Computed values

cubic ZnAgSc₂ in Fm-3m / r²SCAN / calculated electronic band gap: 0.00 eV
BaCd2 in Imma / r²SCAN / calculated electronic band gap: 0.00 eV
triclinic Cd₂N₂SeS₅ in P1 / r²SCAN / calculated electronic band gap: 0.00 eV
tetragonal WO₃ in P4/nmm, +2.25% shear deformation between [100] and [001] / GLLB-SC / calculated electronic band gap: 2.16 eV; vs observed: unstrained WO3 (γ, monoclinic I): band gap 2.6 eV (298 K)
orthorhombic ZnAu₅Sc₆ in Cmmm / r²SCAN / calculated electronic band gap: 0.00 eV
SrMnInP in P4/nmm / r²SCAN / calculated electronic band gap: 0.00 eV
MgSiF6 in R-3 / HSE06 / calculated electronic band gap: 10.41 eV
hexagonal MoP, +2.4% shear deformation between [11-20] and [0001] / GW (G0W0@PBEsol) / calculated electronic band gap: 0.00 eV; vs observed: unstrained MoP (P-6m2): band gap 0 eV (a metal, no gap)
rhombohedral CaSiF₆ in R-3, uniaxial [0001] strain of -1% / HSE06 / calculated electronic band gap: 9.76 eV
rhombohedral Zn₄SSeTe₂ in R3m / HSE06 / calculated electronic band gap: 1.38 eV
tetragonal VCoMg₃₀O₃₂ in P4/mmm / HSE06 / calculated electronic band gap: 2.46 eV
rhombohedral AlGaN₂ in R-3m, at 16 GPa / r2SCAN-L / calculated electronic band gap: 3.12 eV
cubic GaLiRb₂Br₆ in Fm-3m / r2SCAN+rVV10 / calculated electronic band gap: 1.76 eV
trigonal Mn₂GeBr₆ in P-31c / rev-vdW-DF2 / calculated electronic band gap: 1.76 eV
tetragonal Bi₃In₃Au in I4mm / HSEsol / calculated electronic band gap: 0.00 eV
Zr3As4 in I-43d, -2.4% uniaxial strain along [001] / HSE06 / calculated electronic band gap: 0.00 eV
ZnC4H4Se4 in C2 / HSE06 / calculated electronic band gap: 2.65 eV
tetragonal Zn₆PdCo in P4/mmm / r²SCAN / calculated electronic band gap: 0.00 eV
tetragonal FeLa₂O₄ in I4/mmm / PBEsol+DMFT / calculated electronic band gap: 0.00 eV
tetragonal ZnNa₂Ge₂Se₆ in I4/mcm / HSE06 / calculated electronic band gap: 2.43 eV; vs observed: ZnNa2Ge2Se6 (tetragonal): band gap 2.36 eV
monoclinic ReLa₄Br₅ in C2/m / HSE06 / calculated electronic band gap: 0.00 eV
orthorhombic PtSbAs in Pca2₁ / HSE06 / calculated electronic band gap: 0.40 eV
8H-SiC in P6₃mc / HSE06 / calculated electronic band gap: 2.65 eV; vs observed: band gap 2.86 eV (8H, indirect, exciton gap)
monoclinic InBiNa₂S₄ in P2/m, in the Na₂BiInSe₄ lattice / HSE06 / calculated electronic band gap: 1.76 eV